Compound, Space group, Case, Functional, Remark, Result, measured
4H-SiC, P63mc, As on Si's site next to interstitial C, HSE, -, binding energy of the complex for As_Si^+ + C_i^2+ -> (As_Si-C_i)^3+ (energy released on pairing) -1.37 eV; binding energy of the complex for As_Si^+ + C_i^+ -> (As_Si-C_i)^2+ (energy released on pairing) -0.74 eV; binding energy of the complex for As_Si^+ + C_i^0 -> (As_Si-C_i)^+ (energy released on pairing) -0.06 eV; binding energy of the complex for As_Si^+ + C_i^- -> (As_Si-C_i)^0 (energy released on pairing) 0.71 eV; binding energy of the complex for As_Si^+ + C_i^2- -> (As_Si-C_i)^- (energy released on pairing) 1.30 eV, -
Na2Ba6Mn2Ta2O17, #164, -, r2SCAN+U, -, energy above hull (E_hull) 0.0 meV per atom; D_calc 6.12 g/cm^3; formation energy with SOC -2.827 eV atom⁻¹, -
ZrSnS3, #62, -, rVV10, without LO-TO splitting, highest-frequency Γ mode without LO–TO splitting 319 cm^-1, "highest zone-centre phonon 331.5 cm⁻¹ (single crystal, 5 K, Raman)"
Mn4FeCo10Ge5, R-3m, -, r²SCAN, -, electron occupation of the 3d subshell per manganese atom 5.8; mean energy of the filled manganese 3d states measured from the Fermi level -2.45 eV; electron occupation of the 3d subshell per iron atom 6.6; mean energy of the filled iron 3d states measured from the Fermi level -3.47 eV; electron occupation of the 3d subshell per cobalt atom 8.0; mean energy of the filled cobalt 3d states measured from the Fermi level -2.09 eV, -
RhIrIn2, #123, -, r²SCAN, -, average interband ε₂ between 800 and 2500 nm 24, -
CaHfO3, R-3, "neutral Ca vacancy, Ca-rich", r²SCAN, -, E_form 10.35 eV, -
FePd6Au, #123, -, r2SCAN+SOC, -, spin magnetization μ₀M 0.51 T, -
Ba3Pt2ScO9, P-3m1, -, r²SCAN, -, platinum site moment 0.17 μ_B, -
NaSrAs, #189, free holes, HSE06+SOC, -, "Seebeck coefficient (1e+18 cm⁻³ doping, 600 K) 559 μV K⁻¹; Seebeck coefficient (1e+19 cm⁻³ doping, 600 K) 364 μV K⁻¹; Seebeck coefficient (1e+20 cm⁻³ doping, 600 K) 193 μV K⁻¹; Seebeck coefficient (1e+21 cm⁻³ doping, 600 K) 111 μV K⁻¹", -
Mg5SSe4, I4/mmm, -1.5% biaxial strain in the (001) plane, DFT-LDA, -, mean high-frequency relative permittivity 6.485; direction-averaged n(0) 2.547; n_e − n_o 0.010, -
LaNi6Sn6, #71, -, r²SCAN, -, average interband ε₂ between 800 and 2500 nm 35, -
HfRhGa, #189, -, r²SCAN, -, D_calc 11.81 g/cm^3; energy relative to competing phases -19 meV per atom; crystal binding energy relative to isolated atoms 5.78 eV atom⁻¹; N(E_F) 0.69 per eV per atom, -
kosmochlor (NaCrSi2O6), -, -, RPBE, -, bulk elastic modulus 111 GPa, "bulk modulus 127.5 GPa (single crystal, single-crystal X-ray P-V data to 9.28 GPa)"
Sr4Bi3, #220, -, r2SCAN+rVV10, -, strontium electric field gradient (V_zz) -1.75 ×10²¹ V/m²; electric field gradient asymmetry η at the strontium nucleus 0.00; Sr NQCC (absolute value) 12.9 MHz; highest-frequency Sr NQR line 2.15 MHz; bismuth electric field gradient (V_zz) 11.2 ×10²¹ V/m²; electric field gradient asymmetry η at the bismuth nucleus 0.00, -
Tl2RuBr2Cl4, #12, -, r2SCAN+rVV10, -, Ru-site μ_spin magnitude (incl. SOC) 1.27 μ_B, -
Fe2OF3, #38, -, r2SCAN+U, -, mean net atomic charge of Fe from Bader analysis 1.80 e; mean net atomic charge of O from Bader analysis -1.22 e; mean net atomic charge of F from Bader analysis -0.79 e, -
VAlGe, P3212, -, r²SCAN, -, unscreened plasma frequency 1.83 eV; root-mean-square Fermi velocity 2.05 ×10⁵ m/s; figure of merit ρ_0λ 33.7 ×10⁻¹⁶ Ω m²; minimum plasma energy ħω_p 1.68 eV; largest principal value of ω_p 1.90 eV; product of resistivity and electron mean free path along the most favourable axis 31.3 ×10⁻¹⁶ Ω m², -
B3 AlP, -, free holes, HSE06+SOC, -, "Seebeck coefficient (1e+18 cm⁻³ doping, 300 K) 586 μV K⁻¹; Seebeck coefficient (1e+19 cm⁻³ doping, 300 K) 390 μV K⁻¹; Seebeck coefficient (1e+20 cm⁻³ doping, 300 K) 205 μV K⁻¹; Seebeck coefficient (1e+21 cm⁻³ doping, 300 K) 64 μV K⁻¹", -
CaCuSb, #194, "substitutional carbon impurity at the antimony site (C_Sb), Δμ at the growth limit of lowest defect ΔH_f", r2SCAN with HSE06 band edges, -, energy of defect formation with the Fermi level at the gap centre 2.61 eV, -
Li3Cr2HfS6, #12, -, r²SCAN, -, Cr-site μ_spin magnitude (incl. SOC) 3.07 μ_B, -
YInSe3, R3m, -, r2SCAN+rVV10, -, cell volume per atom 28.6 Å³ per atom, -
MoNi on amorphous Al2O3, -, -, r²SCAN, a learned potential made the glass, vacuum work function of the electrode cleaved from the insulator 4.291 eV; work of separation W_sep without relaxation 1.794 J/m², -
Sr2PdAu, #11, -, r²SCAN, -, unscreened intraband plasma energy 3.87 eV; lowest unscreened intraband plasma energy over electric-field directions 2.99 eV; first (lowest) plasmon energy 6.41 eV; plasmonic FOM (−Re ε/Im ε) at 633 nm 0.24; percentage of solar radiation absorbed by an opaque slab 49 %; luminous transmittance of a 10 nm thick film 39 %, -
Ni3Rh2, Immm, -, r²SCAN, -, electron occupation of the 3d subshell per nickel atom 8.7; mean energy of the filled nickel 3d states measured from the Fermi level -2.30 eV; electron occupation of the 4d subshell per rhodium atom 8.3; mean energy of the filled rhodium 4d states measured from the Fermi level -3.09 eV, -
MgAuZn, Cmcm, -, r²SCAN, -, volume-normalized absorption cross section of a small nanosphere in water (400–700 nm) 16 μm²/μm³; volume-normalized absorption cross section of a small nanosphere in water (700–1350 nm) 3.7 μm²/μm³, -
CsNb16V9Cr12Si6Bi2, P-6m2, -, r²SCAN, -, net spin moment 0.00 Bohr magnetons per atom, -
K4ZnCl6, R-3c, -, r2SCAN+rVV10, -, energy above hull (E_hull) 17 meV per atom; crystal binding energy relative to isolated atoms 3.27 eV atom⁻¹; D_calc 2.46 g/cm^3, -
La2Zr2O5Se2, #139, -, HSE, -, high-frequency relative permittivity 5.08; refractive index 2.25; birefringence 0.086; reflectance R (hν < E_g) 0.148; electronic polarizability 28.5 Å³ per formula unit, -
Na2CdGe2S6, Cc, -, r²SCAN, -, refractive index for light polarized at θ = 79° from z and φ = 180° from x 2.025; n (E ∥ b) 2.108; refractive index for light polarized at θ = 11° from z and φ = 0° from x 2.146, -
Ba3MgNb2O9, #164, free holes, HSE06+SOC, -, "Seebeck coefficient (1e+18 cm⁻³ doping, 600 K) 805 μV K⁻¹; Seebeck coefficient (1e+19 cm⁻³ doping, 600 K) 607 μV K⁻¹; Seebeck coefficient (1e+20 cm⁻³ doping, 600 K) 409 μV K⁻¹; Seebeck coefficient (1e+21 cm⁻³ doping, 600 K) 211 μV K⁻¹", -
K4MnNp3O12, #229, -, r²SCAN, -, formation energy per atom -2.75 eV atom⁻¹, -
Ag2TeF6, #136, -, r²SCAN, -, ab-plane hole mass 1.6 m₀, -